Computed values

r²SCAN+rVV10 shifted to the HSE06 gap run on Cs₄Pm₃TbSe₈ [R3̄m, No. 166] finished: refractive index extrapolated to infinite wavelength = 2.29, high-frequency dielectric constant = 5.26, index of refraction n for 589 nm light = 2.45, static electronic birefringence = 0.086, birefringence value (Δn) at λ = 589 nm = 0.124, photon energy hν at the 1 per micron onset of direct absorption = 3.10 eV
r²SCAN shifted to the HSE06 gap+SOC run on Rb₂PoCl₆ [Fm3̄m, No. 225] finished: refractive index extrapolated to infinite wavelength = 1.97, high-frequency dielectric constant = 3.89, index of refraction n for 589 nm light = 2.09, Abbe number (ν_d) = 8.7, photon energy hν at the 1 per micron onset of direct absorption = 3.32 eV, calculated absorption threshold measured from the band-gap energy = 0.40 eV
r²SCAN+rVV10 shifted to the HSE06 gap run on K₃La₃ZrS₈ [R3̄m, No. 166] finished: refractive index extrapolated to infinite wavelength = 2.20, high-frequency dielectric constant = 4.82, index of refraction n for 589 nm light = 2.33, static electronic birefringence = 0.172, birefringence value (Δn) at λ = 589 nm = 0.223, Abbe number (ν_d) = 11
r²SCAN+rVV10 shifted to the HSE06 gap run on BaSrS₂ [P4/mmm, No. 123] finished: refractive index extrapolated to infinite wavelength = 2.09, high-frequency dielectric constant = 4.36, index of refraction n for 589 nm light = 2.18, static electronic birefringence = 0.000, birefringence value (Δn) at λ = 589 nm = 0.001, Abbe number (ν_d) = 16
r²SCAN shifted to the HSE06 gap run on YNb₂O₅N [P1, No. 1] finished: refractive index extrapolated to infinite wavelength = 2.32, high-frequency dielectric constant = 5.38, index of refraction n for 589 nm light = 2.41, static electronic birefringence = 0.185, birefringence value (Δn) at λ = 589 nm = 0.218, Abbe number (ν_d) = 21
r²SCAN shifted to the HSE06 gap run on SrMgGe₂O₆ [C2/c, No. 15] finished: refractive index extrapolated to infinite wavelength = 1.67, high-frequency dielectric constant = 2.78, index of refraction n for 589 nm light = 1.69, static electronic birefringence = 0.037, birefringence value (Δn) at λ = 589 nm = 0.038, Abbe number (ν_d) = 48
r²SCAN+rVV10 shifted to the HSE06 gap run on La(H₂PO₂)₃·H₂O [P1̄, No. 2] finished: refractive index extrapolated to infinite wavelength = 1.63, high-frequency dielectric constant = 2.67, index of refraction n for 589 nm light = 1.65, static electronic birefringence = 0.031, birefringence value (Δn) at λ = 589 nm = 0.032, Abbe number (ν_d) = 57
r²SCAN+U+rVV10 shifted to the HSE06 gap run on C₂₀H₂₈MnNa₂O₂₆ [C2/m, No. 12] finished: refractive index extrapolated to infinite wavelength = 1.66, high-frequency dielectric constant = 2.76, index of refraction n for 589 nm light = 1.70, static electronic birefringence = 0.314, birefringence value (Δn) at λ = 589 nm = 0.347, photon energy hν at the 1 per micron onset of direct absorption = 4.22 eV
r²SCAN+rVV10 shifted to the HSE06 gap run on germanium(II) bromide [P2₁/c, No. 14] finished: refractive index extrapolated to infinite wavelength = 2.28, high-frequency dielectric constant = 5.19, index of refraction n for 589 nm light = 2.40, static electronic birefringence = 0.132, birefringence value (Δn) at λ = 589 nm = 0.169, Abbe number (ν_d) = 14
r²SCAN+rVV10 shifted to the HSE06 gap run on KNbS₄ [C2/c, No. 15] finished: refractive index extrapolated to infinite wavelength = 2.59, high-frequency dielectric constant = 6.71, index of refraction n for 589 nm light = 2.92, static electronic birefringence = 0.348, birefringence value (Δn) at λ = 589 nm = 0.827, photon energy hν at the 1 per micron onset of direct absorption = 1.65 eV
r²SCAN shifted to the HSE06 gap run on Ca2YW2O8(AsO4) [I41/a] finished: refractive index extrapolated to infinite wavelength = 1.96, high-frequency dielectric constant = 3.84, index of refraction n for 589 nm light = 2.00, static electronic birefringence = 0.056, birefringence value (Δn) at λ = 589 nm = 0.061, Abbe number (ν_d) = 40; vs experiment: refractive index = 1.87 (paraniite-(Y), single crystal, at 589 nm, in the basal plane)
r²SCAN+rVV10 shifted to the HSE06 gap run on RbVOCl₄ [C2, No. 5] finished: refractive index extrapolated to infinite wavelength = 1.96, high-frequency dielectric constant = 3.86, index of refraction n for 589 nm light = 2.10, static electronic birefringence = 0.202, birefringence value (Δn) at λ = 589 nm = 0.357, photon energy hν at the 1 per micron onset of direct absorption = 2.59 eV
r²SCAN+rVV10 shifted to the HSE06 gap run on Na₃BiCl₆ [C2, No. 5] finished: refractive index extrapolated to infinite wavelength = 1.80, high-frequency dielectric constant = 3.22, index of refraction n for 589 nm light = 1.84, static electronic birefringence = 0.029, birefringence value (Δn) at λ = 589 nm = 0.032, Abbe number (ν_d) = 24
r²SCAN shifted to the HSE06 gap run on Ca₆N₃I₂Br [P3̄m1, No. 164] finished: refractive index extrapolated to infinite wavelength = 2.18, high-frequency dielectric constant = 4.77, index of refraction n for 589 nm light = 2.29, static electronic birefringence = 0.046, birefringence value (Δn) at λ = 589 nm = 0.052, Abbe number (ν_d) = 15
r²SCAN+rVV10 shifted to the HSE06 gap run on tetrafluorophosphorane [P2₁/c, No. 14] finished: refractive index extrapolated to infinite wavelength = 1.40, high-frequency dielectric constant = 1.95, index of refraction n for 589 nm light = 1.40, static electronic birefringence = 0.012, birefringence value (Δn) at λ = 589 nm = 0.012, Abbe number (ν_d) = 110
r²SCAN shifted to the HSE06 gap+SOC run on K₂Tl₃NpS₆ [C2/m, No. 12] finished: refractive index extrapolated to infinite wavelength = 2.73, high-frequency dielectric constant = 7.48, index of refraction n for 589 nm light = 3.08, static electronic birefringence = 0.443, birefringence value (Δn) at λ = 589 nm = 0.427, photon energy hν at the 1 per micron onset of direct absorption = 1.57 eV
r²SCAN+rVV10 shifted to the HSE06 gap run on Ag₃VSe₄ [Pmn2₁, No. 31] finished: refractive index extrapolated to infinite wavelength = 3.32, high-frequency dielectric constant = 11.0, index of refraction n for 589 nm light = 3.57, static electronic birefringence = 0.085, birefringence value (Δn) at λ = 589 nm = 0.604, photon energy hν at the 1 per micron onset of direct absorption = 1.39 eV
r²SCAN+rVV10 shifted to the HSE06 gap run on CsHTe [Amm2, No. 38] finished: refractive index extrapolated to infinite wavelength = 2.15, high-frequency dielectric constant = 4.60, index of refraction n for 589 nm light = 2.37, static electronic birefringence = 0.628, birefringence value (Δn) at λ = 589 nm = 1.001, photon energy hν at the 1 per micron onset of direct absorption = 2.96 eV
r²SCAN shifted to the HSE06 gap run on NaLa(SeO₄)₂ [P1̄, No. 2] finished: refractive index extrapolated to infinite wavelength = 1.73, high-frequency dielectric constant = 2.98, index of refraction n for 589 nm light = 1.75, static electronic birefringence = 0.052, birefringence value (Δn) at λ = 589 nm = 0.054, Abbe number (ν_d) = 52
r²SCAN+rVV10 shifted to the HSE06 gap run on La₂CuScTe₅ [Cmc2₁, No. 36] finished: refractive index extrapolated to infinite wavelength = 3.46, high-frequency dielectric constant = 12.0, index of refraction n for 589 nm light = 4.08, static electronic birefringence = 0.028, birefringence value (Δn) at λ = 589 nm = 0.499, photon energy hν at the 1 per micron onset of direct absorption = 0.99 eV
r²SCAN+rVV10 shifted to the HSE06 gap run on C₁₂H₁₀N₂PtS₂ [C2/c, No. 15] finished: refractive index extrapolated to infinite wavelength = 2.26, high-frequency dielectric constant = 5.10, static electronic birefringence = 0.890, birefringence value (Δn) at λ = 589 nm = 2.597, photon energy hν at the 1 per micron onset of direct absorption = 1.58 eV
r²SCAN+rVV10 shifted to the HSE06 gap run on CrSI [Pmmn, No. 59] finished: refractive index extrapolated to infinite wavelength = 2.76, high-frequency dielectric constant = 7.61, index of refraction n for 589 nm light = 3.20, static electronic birefringence = 0.270, birefringence value (Δn) at λ = 589 nm = 0.444, photon energy hν at the 1 per micron onset of direct absorption = 1.56 eV
r²SCAN shifted to the HSE06 gap run on Na2MoO4 [Fddd] finished: refractive index extrapolated to infinite wavelength = 1.78, high-frequency dielectric constant = 3.18, index of refraction n for 589 nm light = 1.82, static electronic birefringence = 0.069, birefringence value (Δn) at λ = 589 nm = 0.074, Abbe number (ν_d) = 33; vs experiment: Na2MoO4 (Fd-3m): refractive index = 1.714 (powder, at 589 nm, grain immersion)
r²SCAN+rVV10 shifted to the HSE06 gap run on Sr₂LaInSe₅ [Cmc2₁, No. 36] finished: refractive index extrapolated to infinite wavelength = 2.52, high-frequency dielectric constant = 6.37, index of refraction n for 589 nm light = 2.79, static electronic birefringence = 0.091, birefringence value (Δn) at λ = 589 nm = 0.131, photon energy hν at the 1 per micron onset of direct absorption = 2.25 eV